Laboratory data

## FeCr2O4 (spinel, Fd-3m, 56 atoms per cell)
Measured results
unit cell volume: 584.3 Å³, or 10.43 Å³ per atom

## CrSb (NiAs type, P63/mmc, 4 atoms per cell, composition may deviate from nominal)
Measured results
unit cell volume: 80.02 Å³, or 20.01 Å³ per atom

## Li2O (Fm-3m, Z = 4, diffraction)
Measured results
unit cell volume: 98.61 Å³, or 8.22 Å³ per atom

## Ba3AlAs3 (Cmce, Z = 8, 200 K, diffraction)
Measured results
unit cell volume: 1810 Å³, or 32.33 Å³ per atom

## LiCoO2 (layered rhombohedral (alpha-NaFeO2 type), R-3m, hexagonal axes, Z = 3, hexagonal setting, powder XRD)
Measured results
unit cell volume: 96.31 Å³, or 8.03 Å³ per atom

## N2H16NiC8S2 (C2/c, Z = 4, 296 K, diffraction)
Measured results
unit cell volume: 1022 Å³, or 8.81 Å³ per atom

## ZrI2 (P21/m, 12 atoms per cell, diffraction)
Measured results
unit cell volume: 379.3 Å³, or 31.61 Å³ per atom

## V2GeO4F2 (Pnma, 36 atoms per cell, diffraction)
Measured results
unit cell volume: 408 Å³, or 11.33 Å³ per atom